Formula & Symmetry & Method & Result & experiment \\
\hline
TlV$_2$O$_4$(IO$_3$)$_3$ & Ima2 & r2SCAN & volume 15.2 Å³/atom & volume 15.23 Å³/atom (293 K, diffraction) \\
LiAu2Sb & Pmmn & r2SCAN & crystallographic density D$_x$ 11.78 g cm⁻³; decomposition energy ΔE$_d$ (compound minus competing phases) 84 meV per atom; cohesive energy 3.04 eV/atom; D(E$_F$) 0.20 per eV per atom & - \\
Sr$_2$NiSn$_6$ intermetallic & Amm2 & r2SCAN & ε$_2$^inter(3 eV) 11; ε$_2$^inter(5 eV) 6.5 & - \\
ZrGe$_2$ (zirconium germanide) & Cmcm & r2SCAN & formation enthalpy -0.63 eV/atom & - \\